Simulation summary

Formula  Space group  System  Theory  Remark  Result  measured
BaZnP  P63/mmc  -  GGA-PBE  -  magnetic moment 0.00 μ_B/atom  -
TlVO3  Cm  -  r²SCAN  -  magnetic moment 0.00 μ_B/atom  -
Pb2ThO4  P4/nmm  -  r2SCAN+rVV10  -  average volume per atom 17.6 Å^3/atom  -
Na2Ca(O2)2  C2/m  -  r2SCAN+rVV10  -  enthalpy of formation -1.61 eV atom⁻¹  -
LaZnIn  P63/mmc  -  r²SCAN  -  enthalpy of formation -0.56 eV atom⁻¹  -
Rb2H2TeSe  Pmc21  -  r2SCAN+rVV10  -  average volume per atom 27.0 Å^3/atom  -
NaNO2  Imm2  -  GGA-PBE  -  magnetic moment 0.00 μ_B/atom  -
α-ThSi2-type LaGe2  -  -  r²SCAN  -  D_calc 6.52 g/cm3; energy above the convex hull of competing phases 16 meV atom⁻¹; E_coh 4.64 eV atom⁻¹; electronic density of states at the Fermi level N(E_F) 0.39 per eV per atom  density = 7.059 g/cm³ (α-ThSi2 type, pycnometric)
Ti(SeO3)2  P-3  -  HSE06  -  calculated band gap E_g 3.67 eV  -
Tl4Cr8O25  P1  -  r2SCAN+U  -  enthalpy of formation -1.58 eV atom⁻¹  -
TiWC2  P63/mmc  -  GGA-PBEsol  -  ρ_ph(300 K) along the most conductive axis 26.97 μΩ·cm; ratio of the resistivity along the least conductive direction to that along the most conductive 1.38; square-wire resistivity ρ (w = 8 nm, T = 300 K) 78.6 μΩ·cm  -
Si3HfCN3  P4mm  -  GGA-PBEsol  -  wavenumber of the lowest-lying optical phonon at the Brillouin zone centre (negative if imaginary) -123.7 cm⁻¹  -
TiSnC2  P-4m2  -  GGA-PBEsol  -  bulk modulus K 149 GPa  -
RaFe2S4  I422  -  r²SCAN  -  magnetic moment 0.00 μ_B/atom  -
TiNiCu  I4mm  -  GGA-PBE  -  average volume per atom 13.0 Å^3/atom  -
YPt2Si2  P4/nmm  -  r²SCAN  -  bulk modulus K 167 GPa  -
Ta3V2WSi  Cmm2  -  r²SCAN  -  magnetic moment 0.00 μ_B/atom  -
K2BaTe2  P-3m1  compare: mixture  BEEF-vdW against the same mixture  -  BEEF-vdW energy relative to the mixture of competing phases 51 meV atom⁻¹  -
LuO(NO3)  Aem2  -  r2SCAN+D3  -  D_calc 5.95 g/cm3; energy above the convex hull of competing phases -60 meV atom⁻¹  -
Li2PtH2  Immm  -  r²SCAN  -  minimum plasma frequency over all directions 0.99 eV; plasma frequency maximized over polarization directions 5.85 eV; root mean square Fermi velocity 10.80 10⁵ m/s; ρ_0λ 28.2 10⁻¹⁶ Ω m²; best-axis ρλ product 16.5 10⁻¹⁶ Ω m²; ρλ figure of merit along the least favorable axis 524.6 10⁻¹⁶ Ω m²  -
Sr2TlIn  Fm-3m  -  r²SCAN  -  enthalpy of formation -0.54 eV atom⁻¹  -
ThTeF2  Pmmn  gap: HSE06, wavelength: 589, thickness: 500  PBE with spin-orbit coupling, by independent particles and with the shift to HSE06's gap  -  independent-particle electronic dielectric constant ε_∞ with SOC 7.38  -
Hf2InC MAX phase  P63/mmc  -  GGA-PBEsol  -  D_calc 11.67 g/cm3; electronic density of states at the Fermi level N(E_F) 0.24 per eV per atom  density = 11.57 g/cm³ (theoretical density from lattice parameters)
B2 YZn  Pm-3m  -  GGA-PBEsol  -  unit-cell parameter a 3.521 angstrom; D_calc 5.867 g/cm3; average nearest-neighbor distance 3.050 angstrom  a = 3.577 Å
Co3AlS8  R-3  -  r²SCAN  -  largest site-resolved magnetic moment 1.31 Bohr magnetons; spontaneous magnetization 0.26 T; absolute spin polarisation at the Fermi level 100 %; energy by which FM order is favored over the best competing order 24.6 meV per magnetic atom  -
RbSnF3  P21/m  -  rev-vdW-DF2  -  D_calc 3.96 g/cm3; energy above the convex hull of competing phases 10 meV atom⁻¹  -
RbSbB2O6  Pmn21  -  r²SCAN  -  average volume per atom 13.3 Å^3/atom  RbSbB2O6 (Cc): volume = 12.67 Å³/atom (293 K, diffraction)
HfRuSi  P-62m  -  r²SCAN  -  enthalpy of formation -0.98 eV atom⁻¹  -
BiNbSe2  P63/mmc  -  r²SCAN  -  calculated band gap E_g 0.00 eV  -
MgTiO3  R3m  -  HSE03  -  calculated minimum direct band gap 4.483 eV  MgTiO3 (R-3): band gap = 3.7 eV (298 K)
MoS2 grown in a hydrogen ambient (10^−3 bar, 850 °C, anion share 0.6) with Ta at a doping level of 10^20.5 cm⁻³ and given a post-growth anneal at 775 °C  -  -  Ours   (r2SCAN)  hydrogen from H2 or its compound with the anion, whichever gives it the lower chemical potential  log10 of the free hole concentration p in cm⁻³ 20.50; decimal logarithm of the solubility in atoms per cubic centimetre 20.71; supersaturation of the dopant -0.136 eV  -
Ni2MnSi  Fm-3m  -  r²SCAN  -  magnetic moment 1.07 μ_B/atom  -